First-principles data

| Compound | Space group | Case | expt. | Functional | Remark | Result |
|---|---|---|---|---|---|---|
| NaTlReF6 | P-31c | - | - | r²SCAN | - | field gradient Vzz (Na) 0.63 ×10²¹ V/m²; field gradient's asymmetry (Na) 0.00; quadrupole coupling size (Na) 1.59 MHz; highest NQR line (Na) 0.793 MHz; field gradient Vzz (Tl) -3.78 ×10²¹ V/m²; field gradient's asymmetry (Tl) 0.00 |
| AgCl2F2 | No. 127 | - | - | r2SCAN+rVV10 | - | distance to the next valence band of its spin 0.53 eV |
| GdY2Mg3ZnGa2 | No. 38 | - | - | r²SCAN | - | field gradient Vzz (Gd) 11.2 ×10²¹ V/m²; field gradient's asymmetry (Gd) 0.97; quadrupole coupling size (Gd) 343 MHz; highest NQR line (Gd) 197 MHz; field gradient Vzz (Y) -5.64 ×10²¹ V/m²; field gradient's asymmetry (Y) 0.94 |
| LiCrCl4 | No. 74 | - | - | r2SCAN+U | - | rms displacement along one axis at 0 K (Li) 0.102 Å; rms displacement along one axis at 0 K (Cr) 0.045 Å; rms displacement along one axis at 0 K (Cl) 0.057 Å |
| CePa3C4 | No. 123 | (110) slab | - | r2SCAN+rVV10 | - | surface energy 1.37 J/m2 |
| Sr3Cu2Sn7 | No. 65 | - | - | r²SCAN | metallic, and in good metals electrons carry most of the heat | bulk over shear modulus 1.89; longitudinal sound speed 3.69 km/s; transverse sound speed 2.05 km/s; mean sound speed 2.29 km/s; Debye temperature 228 K; minimum lattice thermal conductivity 0.49 W/(m K) |
| LuBi2O4Cl | No. 123 | holes | - | HSE06 + spin-orbit coupling | - | Seebeck coefficient at 300 K (doping 1e+18 per cm³) 572 μV/K; Seebeck coefficient at 300 K (doping 1e+19 per cm³) 374 μV/K; Seebeck coefficient at 300 K (doping 1e+20 per cm³) 186 μV/K; Seebeck coefficient at 300 K (doping 1e+21 per cm³) 66 μV/K |
| ReGe2 | No. 12 | - | - | r²SCAN | - | elastic constant (C44) 146 GPa; elastic constant (C55) 105 GPa; elastic constant (C66) 103 GPa; elastic constant (C15) 15.5 GPa; elastic constant (C25) 11.6 GPa; elastic constant (C35) -16.7 GPa |
| tetradymite-type Sb2SeTe2 | - | at 4 GPa | Sb2SeTe2 (R-3m) at ambient pressure: volume = 30.32 Å³/atom (302 K, diffraction) | rVV10 | - | volume 29.7 Å³/atom |
| ordered MgGa1.5Al0.5O4 | No. 160 | neutral antisite Mg on the Ga sublattice (MgGa), 28-atom supercell | - | DFT-LDA | - | net spin moment of the cell 1 μB; largest spin moment on one atom 0.294 μB |
| Ca2Pd8As | No. 38 | - | - | r²SCAN | - | plasma frequency 3.44 eV; rms Fermi velocity 4.11 ×10⁵ m/s; resistivity times mean free path 18.3 ×10⁻¹⁶ Ω m²; lowest plasma frequency 2.39 eV; highest plasma frequency 3.95 eV; resistivity times mean free path along best axis 13.7 ×10⁻¹⁶ Ω m² |
| Ba4GaBi | C2/c | - | - | r²SCAN | - | magnetic moment 0.14 μB/atom |